Calculated properties

Within r²SCAN, V2CrRh9 (space group P4/mmm) is found to have a calculated energy gap of 0.00 eV. CdHg2Se3 (space group Cmc21) was studied in GGA-PBEsol, where its Voigt–Reuss–Hill shear modulus equals 14.00 GPa, its Hill-averaged Young's modulus equals 38.50 GPa, its ω_max(Γ) of the simulation cell equals 187.8 cm^-1, its ΔE_mix vs. P63mc CdSe and P63mc HgSe equals 3.732 meV per atom, its ν_VRH equals 0.375 and its longitudinal wave speed cL in a polycrystal equals 3.113 km s⁻¹. Within r²SCAN, AuIn4 (space group Ccce) is found to have a B0 of 52 GPa. Within r²SCAN, PrPtGa (space group Pnma) is found to have a per-atom electron population of the occupied Pr(5d) states of 2.2, a mean energy of the filled praseodymium 5d states measured from the Fermi level of -2.67 eV, a per-atom electron population of the occupied Pt(5d) states of 8.9, a mean energy of the filled platinum 5d states measured from the Fermi level of -3.50 eV, a per-atom electron population of the occupied Ga(4s) states of 1.2 and a mean energy of the filled gallium 4s states measured from the Fermi level of -6.58 eV. As measured, LaO (Fm-3m) has an electron–phonon coupling constant of 0.68 (polycrystal, by McMillan's formula, McMillan equation). rock-salt LaO (space group Fm-3m) was studied in linear response in r2SCAN, where its EPC constant λ calculated with r2SCAN equals 1.09. Within r²SCAN, Hf9W4Ni (space group P63/mmc) is found to have a N(EF) with SOC of 0.89 per eV per atom and an E_coh (SOC) of 6.52 eV atom⁻¹. Within MS0, Hf2ZrAl6 (space group P6/mmm) is found to have a V/N of 17.6 Å³/atom. Within DFT-LDA, CsCl-type CoSi (space group Pm-3m) (ε_[001] = -0.5%, uniaxial) is found to have a V/N of 10.2 Å³/atom. Mg6Ag10Zn (space group P-31m) was studied in r²SCAN, where its unscreened plasma frequency equals 6.78 eV, its √⟨v_F²⟩ equals 10.1 ×10⁵ m/s, its figure of merit ρ0λ equals 11.6 ×10⁻¹⁶ Ω m², its min. plasma freq. equals 6.77 eV, its highest plasma frequency ωp in any direction equals 6.78 eV and its product of resistivity and electron mean free path along the most favourable axis equals 11.4 ×10⁻¹⁶ Ω m². Within r2SCAN+rVV10, NiZrSnS3 (space group Cmcm) is found to have an elastic stiffness constant C44 of 11.8 GPa, an elastic stiffness constant C55 of 32.5 GPa and an elastic stiffness constant C66 of 25.9 GPa. Within r2SCAN+rVV10, cubic MgAu(110) on top of orthorhombic Nb5B6(010) is found to have a separation work of 2.79 J/m2, a shortest interfacial contact distance of 2.70 Å and a contact potential difference Φ(MgAu) − Φ(Nb5B6) of 0.02 eV. Ti3Rh2Pt2 (space group C2/m) was studied in r²SCAN, where its unscreened Drude plasma energy equals 2.79 eV, its minimum unscreened ħω_p over polarizations equals 2.58 eV, its lowest plasmon frequency equals 12.30 eV, its solar-weighted absorptance of an optically thick sample equals 43 %, its luminous transmittance T_lum for a 10 nm thin film equals 15 % and its bandwidth of hyperbolic dispersion equals 0.00 eV. MgZn2CdS3Se (space group Cm) was studied in r²SCAN, where its one-third of the trace of the high-frequency dielectric tensor equals 5.212 and its n∞ (orientational average) equals 2.283. Within r²SCAN, post-perovskite CaPtO3 (T = 600 K) is found to have a Λ_median of heat-carrying phonons of 20 nm, a median phonon group velocity (heat-carrying modes) of 3.1 km s⁻¹ and a median relaxation time of heat-carrying phonons of 5.9 ps. Within r²SCAN, SrYGaTe4 (space group P4122) is found to have a ΔEf of -1.21 eV atom⁻¹. V2CuC (space group R-3m) was studied in GGA-PBEsol, where its ρ(300 K) equals 30.5 μΩ·cm. Within r²SCAN, Sc4Ag2ZnGa (space group R-3m) is found to have an ε2 at 0.5 eV excluding the intraband (Drude) term of 26, an ε2 at 0.75 eV excluding the intraband (Drude) term of 8.4, an ε2 at 1 eV excluding the intraband (Drude) term of 9.7, an ε2 at 1.25 eV excluding the intraband (Drude) term of 14, an ε2 at 1.5 eV excluding the intraband (Drude) term of 13 and an ε2 at 2 eV excluding the intraband (Drude) term of 13. Within r²SCAN, Mn4Ir2GaSi (space group P-4m2) is found to have a reflectance at 450 nm of 54 %, a reflectance at 550 nm of 49 %, a reflectance at 633 nm of 52 % and a reflectance at 650 nm of 52 %. Within HSE, K2OsO4 (space group C2/m) is found to have a maximum absolute local magnetic moment on Os (atomic-sphere integration) of 0.71 μ_B and a maximum absolute local magnetic moment on O (atomic-sphere integration) of 0.18 μ_B. tetragonal Ti5Te4(110) on top of bixbyite Gd2O3(110) was studied in r2SCAN+rVV10, where its shortest interfacial contact distance equals 1.92 Å and its interfacial dipole equals 2.12 eV. YMgAl (space group P-62m) was studied in r²SCAN, where its u_rms,∥c(Y, 298 K) equals 0.084 Å, its u_rms of Y perpendicular to c at 298 K equals 0.090 Å, its u_rms,∥c(Mg, 298 K) equals 0.101 Å, its u_rms of Mg perpendicular to c at 298 K equals 0.095 Å, its u_rms,∥c(Al, 298 K) equals 0.084 Å and its u_rms of Al perpendicular to c at 298 K equals 0.095 Å. F on Te's site in AgCuAl2Te4 (space group I-42m) was studied in r2SCAN+rVV10 with HSE06 band edges, where its (1+/1-) charge transition level above the VBM equals 0.67 eV and its (1+/1-) charge transition level below the CBM equals 0.82 eV. TaBr2Cl2 (space group Immm) was studied in r2SCAN+rVV10, where its energy offset between the first and second valence bands equals 1.04 eV. Within r2SCAN+U, NiTa2Te2O10 (space group P-1) is found to have a mean Ni on-site force constant of 156 N/m, a mean Ta on-site force constant of 561 N/m, a mean Te on-site force constant of 386 N/m and a mean O on-site force constant of 231 N/m.